Calculated properties

Q: What does r2SCAN give for La2PdPt (R-3m)?
A: The E$_{hull}$ is 51 meV per atom, the cohesive energy of the solid is 5.43 eV atom⁻¹, the N(E$_F$) is 0.56 per eV per atom, the bare Sommerfeld coefficient is 5.28 mJ/(mol K²), the volumetric mass density is 8.83 g/cc and the formation energy with SOC is -0.988 eV atom⁻¹.

Q: What does r2SCAN give for tetragonal SnTiO$_4$ (I$\bar{4}$m2, #119)?
A: The heat capacity at 50 K and constant volume is 13.2 J/(mol K), the heat capacity at 100 K and constant volume is 41.4 J/(mol K), the heat capacity at 200 K and constant volume is 86.4 J/(mol K), the heat capacity at 298 K and constant volume is 111.0 J/(mol K), the heat capacity at 600 K and constant volume is 137.4 J/(mol K) and the heat capacity at 1000 K and constant volume is 144.6 J/(mol K).

Task: estimate the PET-OMat, harmonic, at constant volume, on a structure that the potential relaxed and DFT didn't result for monoclinic Ru$_3$YP$_4$ (P2$_1$/m, #11).
Answer: harmonic phonon heat capacity at 298 K calculated with a machine-learned potential 175.2 J/(mol K)

Task: estimate the r2SCAN result for NiCu3 (P63/mmc).
Answer: E$_{hull}$ 40 meV per atom, cohesive energy of the solid 4.04 eV atom⁻¹, N(E$_F$) 0.47 per eV per atom, bare Sommerfeld coefficient 4.44 mJ/(mol K²) and volumetric mass density 9.28 g/cc

Q: What does r2SCAN give for orthorhombic MoNbTi (Fmm2, #42)?
A: The E$_{hull}$ is 70 meV per atom, the cohesive energy of the solid is 5.61 eV atom⁻¹, the N(E$_F$) is 1.19 per eV per atom, the bare Sommerfeld coefficient is 8.37 mJ/(mol K²) and the volumetric mass density is 7.83 g/cc.

Task: estimate the r2SCAN result for tetragonal WTa$_5$ (P4/mmm, #123).
Answer: E$_{hull}$ 14 meV per atom, cohesive energy of the solid 7.99 eV atom⁻¹, N(E$_F$) 1.02 per eV per atom, bare Sommerfeld coefficient 14.46 mJ/(mol K²), volumetric mass density 17.08 g/cc and formation energy with SOC -0.031 eV atom⁻¹

Task: estimate the r2SCAN result for tetragonal Zn$_4$Cu$_5$Ta (P4/mmm, #123).
Answer: E$_{hull}$ 35 meV per atom, cohesive energy of the solid 3.40 eV atom⁻¹, N(E$_F$) 0.35 per eV per atom, bare Sommerfeld coefficient 8.3 mJ/(mol K²), volumetric mass density 9.78 g/cc and formation energy with SOC -0.069 eV atom⁻¹

Task: estimate the r2SCAN result for tetragonal AgNiZr (P4/nmm, #129).
Answer: E$_{hull}$ 63 meV per atom, cohesive energy of the solid 4.65 eV atom⁻¹, N(E$_F$) 0.35 per eV per atom, bare Sommerfeld coefficient 2.46 mJ/(mol K²) and volumetric mass density 8.60 g/cc

Q: What does r2SCAN give for rock-salt indium monotelluride (InTe)?
A: The orientation-averaged linear thermal expansion coefficient α$_L$(300 K) is 23.23 ppm/°C, the Grüneisen parameter at 300 K is 2.354, the heat capacity C$_p$ at 300 K is 52.26 J/(mol K) and the absolute entropy at 298.15 K is 100.62 J/(mol K).
When InTe (I4/mcm) is measured, the heat capacity is 50.68 J/(mol K) (298.15 K, adiabatic calorimetry) and the standard entropy is 105.7 J/(mol K) (298 K).

Task: estimate the r2SCAN+rVV10 result for KCu2PdBr8 (P-1).
Answer: E$_{hull}$ 93 meV per atom, cohesive energy of the solid 2.71 eV atom⁻¹, N(E$_F$) 0.33 per eV per atom, bare Sommerfeld coefficient 9.2 mJ/(mol K²) and volumetric mass density 4.34 g/cc

Q: What does r2SCAN give for monoclinic CuCo$_3$La$_6$ (P2$_1$/m, #11)?
A: The E$_{hull}$ is 121 meV per atom, the cohesive energy of the solid is 4.13 eV atom⁻¹, the N(E$_F$) is 0.62 per eV per atom, the bare Sommerfeld coefficient is 14.6 mJ/(mol K²) and the volumetric mass density is 6.55 g/cc.

Q: What does r2SCAN give for orthorhombic YLaGe$_2$ (Amm2, #38)?
A: The E$_{hull}$ is 50 meV per atom, the cohesive energy of the solid is 4.87 eV atom⁻¹, the N(E$_F$) is 0.55 per eV per atom, the bare Sommerfeld coefficient is 5.20 mJ/(mol K²) and the volumetric mass density is 6.19 g/cc.

Q: What does harmonic phonons (r2SCAN+rVV10, with PBEsol+U's Born charges) give for CuCl2 (Pnnm)?
A: The constant-volume heat capacity at 298 K (r2SCAN, harmonic approximation) is 69.6 J/(mol K).
As measured, CuCl2 (C2/m) has a heat capacity of 71.9 J/(mol K) (298.15 K).

Q: What does PBEsol+DMFT give for AlFe$_2$B$_2$ MAB phase?
A: The electronic specific-heat coefficient γ is 26.295 mJ/(mol K²).

Q: What does r2SCAN give for tetragonal Al$_4$Ag$_8$Sc (I4/mmm, #139)?
A: The E$_{hull}$ is 27 meV per atom, the cohesive energy of the solid is 3.33 eV atom⁻¹, the N(E$_F$) is 0.37 per eV per atom, the bare Sommerfeld coefficient is 11.3 mJ/(mol K²) and the volumetric mass density is 7.54 g/cc.

Task: estimate the PBEsol+DMFT result for rhombohedral CdCo$_3$Ca$_2$ (R$\bar{3}$m, #166).
Answer: electronic specific-heat coefficient γ 107.22 mJ/(mol K²)

Task: estimate the PBEsol+DMFT result for tetragonal Ir$_2$PdTa$_3$ (P4/mmm, #123).
Answer: electronic specific-heat coefficient γ 11.322 mJ/(mol K²)

Task: estimate the r2SCAN result for orthorhombic In$_4$CuRhEu$_2$ (Amm2, #38).
Answer: E$_{hull}$ 31 meV per atom, cohesive energy of the solid 3.45 eV atom⁻¹, N(E$_F$) 0.66 per eV per atom, bare Sommerfeld coefficient 12.48 mJ/(mol K²) and volumetric mass density 8.41 g/cc

Q: What does r2SCAN give for orthorhombic SnLa (Cmcm, #63)?
A: The E$_{hull}$ is 0.0 meV per atom, the cohesive energy of the solid is 4.52 eV atom⁻¹, the N(E$_F$) is 0.72 per eV per atom, the bare Sommerfeld coefficient is 3.42 mJ/(mol K²), the volumetric mass density is 6.63 g/cc and the formation energy with SOC is -0.923 eV atom⁻¹.

Q: What does r2SCAN give for monoclinic ZrPO$_4$F (C2/c, #15)?
A: The 50 K vibrational entropy is 9.8 J/(mol K), the 100 K vibrational entropy is 33.6 J/(mol K), the 200 K vibrational entropy is 83.3 J/(mol K), the 298 K vibrational entropy is 126.0 J/(mol K), the 600 K vibrational entropy is 222.6 J/(mol K) and the 1000 K vibrational entropy is 304.5 J/(mol K).

Task: estimate the r2SCAN result for Ru5Pt4 (I4/mmm).
Answer: E$_{hull}$ 14 meV per atom, cohesive energy of the solid 6.04 eV atom⁻¹, N(E$_F$) 0.85 per eV per atom, bare Sommerfeld coefficient 18.00 mJ/(mol K²), volumetric mass density 16.63 g/cc and formation energy with SOC -0.016 eV atom⁻¹

Task: estimate the r2SCAN result for orthorhombic Nb$_3$Ti$_7$ (Immm, #71).
Answer: E$_{hull}$ 67 meV per atom, cohesive energy of the solid 5.14 eV atom⁻¹, N(E$_F$) 1.21 per eV per atom, bare Sommerfeld coefficient 28.6 mJ/(mol K²) and volumetric mass density 5.85 g/cc

Q: What does PBEsol+DMFT give for tetragonal Co$_{12}$W$_2$Ta (I4/m, #87)?
A: The electronic specific-heat coefficient γ is 118.32 mJ/(mol K²).

Task: estimate the PBEsol+DMFT result for orthorhombic Ni$_2$CoMo (Cmcm, #63).
Answer: electronic specific-heat coefficient γ 13.260 mJ/(mol K²)